{"compound": "zinc-blende GaAs", "space_group": "F-43m", "method": "DFT-LDA", "volume [Å³ per atom]": 22, "experiment": "volume = 22.59 Å³/atom (diffraction)"}
{"compound": "NiSi2", "space_group": "Fm-3m", "system": "at 10 GPa", "method": "GGA-PBE", "volume [Å³ per atom]": 13, "experiment": "NiSi2 (Fm-3m) at ambient pressure: volume = 13.17 Å³/atom (diffraction)"}
{"compound": "CuLu2NaS4", "space_group": "C2/m, monoclinic", "method": "r²SCAN", "volume [Å³ per atom]": 21}
{"compound": "Ta3Pb2TlO10", "space_group": "P4/mmm, tetragonal", "method": "r²SCAN", "volume [Å³ per atom]": 15}
{"compound": "Tl2TiO3", "space_group": "Pnma", "method": "r2SCAN+rVV10", "volume [Å³ per atom]": 18}
{"compound": "CsAu", "space_group": "Pm-3m", "system": "-0.5% biaxial strain in the (001) plane", "method": "rSCAN", "volume [Å³ per atom]": 39, "experiment": "unstrained CsAu (Pm-3m): volume = 38.60 Å³/atom (293 K, diffraction)"}
{"compound": "LiScZr2S6", "space_group": "P-31m", "method": "r2SCAN+rVV10", "volume [Å³ per atom]": 21}
{"compound": "PtTe2", "space_group": "P6_3/mmc, hexagonal", "method": "r2SCAN+rVV10", "volume [Å³ per atom]": 32, "experiment": "PtTe2 (P-3m1): volume = 24.43 Å³/atom (diffraction)"}
{"compound": "PdSb6", "space_group": "R-3, rhombohedral", "system": "non-spin-polarized", "method": "r²SCAN", "volume [Å³ per atom]": 27}
{"compound": "Al2YSi2", "space_group": "P-3m1, trigonal", "method": "vdW-DF-C09", "volume [Å³ per atom]": 20, "experiment": "volume = 20.06 Å³/atom (diffraction)"}
{"compound": "pyrite-type RuSe2", "method": "GGA-PBE", "volume [Å³ per atom]": 18, "experiment": "volume = 17.42 Å³/atom (diffraction)"}
{"compound": "NaLi2GaP2", "space_group": "I-42d", "method": "r2SCAN+rVV10", "volume [Å³ per atom]": 18}
{"compound": "SnSrNa2S4", "space_group": "I-42m, tetragonal", "method": "r2SCAN+rVV10", "volume [Å³ per atom]": 25, "experiment": "SnSrNa2S4 (R3c): volume = 24.32 Å³/atom (296 K, diffraction)"}
{"compound": "rock-salt TiC", "space_group": "Fm-3m, cubic", "system": "under 9 GPa pressure", "method": "GFN1-xTB (tight binding)", "volume [Å³ per atom]": 9, "experiment": "TiC (Fm-3m) at ambient pressure: volume = 10.13 Å³/atom (diffraction)"}
{"compound": "Mg3BN3", "space_group": "P4/mmm, tetragonal", "method": "r²SCAN", "volume [Å³ per atom]": 11, "experiment": "Mg3BN3 (P63/mmc): volume = 12.46 Å³/atom (diffraction)"}
{"compound": "stannite InZn2CuSe4", "method": "r2SCAN+rVV10", "volume [Å³ per atom]": 23}
{"compound": "InNaS2", "space_group": "C2/m, monoclinic", "method": "DFT-LDA", "volume [Å³ per atom]": 20, "experiment": "InNaS2 (R-3m): volume = 20.76 Å³/atom (diffraction)"}
{"compound": "fergusonite NbLaO4", "space_group": "C2/c, monoclinic", "method": "r²SCAN", "volume [Å³ per atom]": 14, "experiment": "volume = 13.85 Å³/atom (diffraction)"}
{"compound": "ThCrB4", "space_group": "Pbam", "method": "r²SCAN", "volume [Å³ per atom]": 11, "experiment": "volume = 10.76 Å³/atom (diffraction)"}
{"compound": "PtNaB", "space_group": "Pbam, orthorhombic", "method": "r²SCAN", "volume [Å³ per atom]": 15}
{"compound": "TiP-type ZrAs", "space_group": "P6_3/mmc, hexagonal", "system": "+2% equibiaxial strain in (0001)", "method": "PET-MAD-S 1.6 (machine-learned potential)", "volume [Å³ per atom]": 21, "experiment": "unstrained ZrAs (P63/mmc): volume = 20.16 Å³/atom (diffraction)"}
{"compound": "AuCu3-type In3Y", "method": "DFT-LDA", "volume [Å³ per atom]": 23, "experiment": "volume = 24.33 Å³/atom (diffraction)"}
{"compound": "LuCs2F5", "space_group": "Imm2, orthorhombic", "method": "r²SCAN", "volume [Å³ per atom]": 20}
{"compound": "ThRuGa2", "space_group": "Cmcm", "method": "GGA-PBE", "volume [Å³ per atom]": 20}